At the SevenNet-l3i5 (machine-learned potential) level, tetragonal Mn3Nb2Ti (space group P4/mmm) (ε_[100] = -1%, uniaxial) shows a lowest ω_opt(Γ) (< 0 if imaginary) of 80.36 1/cm.

According to r2SCAN+U, tetragonal CsF4Mn (space group P4/n) (remark: without LO-TO splitting) has a maximum zone-center phonon frequency (no LO-TO splitting) of 605 1/cm.

According to r2SCAN+rVV10, K6InTe4Cl (space group P63mc) has a band center ε_5s − E_VBM of occupied Te states of -9.52 eV, a Te 5p orbital occupancy per atom of 5.0, a band center ε_5p − E_VBM of occupied Te states of -0.87 eV, a Cl 3p orbital occupancy per atom of 5.8 and a band center ε_3p − E_VBM of occupied Cl states of -2.59 eV.

According to BEEF-vdW, the (001) surface of tetragonal AgCuSb (space group I4/mmm) (t_film = 12.6 Å) has an electron work function of 4.45 eV.

At the SCAN+rVV10 level, tetragonal Ba2CaO6Re (space group I4/m) shows a V/N of 14.5 Å³ per atom. When it is measured, the volume is 14.56 Å³/atom (diffraction).

According to DFT (r2SCAN), Ca4PBiCl2 (space group P2/m) has an orientationally averaged effective hole mass (harmonic average) of 0.453 m_e and a highest Γ-point phonon frequency of the simulation cell of 262.7 1/cm.

According to r2SCAN+rVV10 shifted to the HSE06 gap, monoclinic Ca3Sb3Sm (space group Cc) has a refractive index at 589 nm in a direction 56° from the a axis of 3.80, a n (E ∥ b, λ = 589 nm) of 3.97 and a refractive index at 589 nm at 21° to the c axis of 3.84.

At the DFT (r2SCAN) level, rhombohedral HNSr2 (space group R-3m) shows an optical dielectric constant of 5.04, an ionic dielectric constant of 13.2, a RI of 2.24, a n_max − n_min of 0.062, a sub-bandgap reflectance of 0.147 and an electronic polarisability of 10.8 Å³ per formula unit.

According to DFT (r2SCAN), the 193Ir Mössbauer spectrum of Mg2Ir2Sn (space group Immm) has an Ir isomer shift δ (vs. Ir metal) of 0.72 mm/s.

According to DFT (r2SCAN), Rb2CuAgZn2Se4 (space group C2/m) (-1.6% uniaxial strain along [100]) has an a-axis lattice constant of 13.73 Å, a b lattice parameter of 6.077 Å, a c lattice constant of 6.406 Å, a ρ_calc of 4.903 g/cm³, an average distance from each atom to its closest neighbor of 2.630 Å and a minimum first-shell coordination distance d_min of Rb of 3.537 Å.

At the DFT (r2SCAN) level, cubic Ni6PY12 (space group Im-3) shows a real dielectric function ε1(633 nm) of 3.5 and an Im(ε) at 633 nm of 17.

At the r2SCAN+rVV10 level, C8H8Cu2N8 (space group P21/c) shows a C11 of 47.0 GPa, a C12 of 21.1 GPa, a C13 of 45.9 GPa, a C22 of 40.7 GPa, a C23 of 28.9 GPa and a C33 of 62.7 GPa.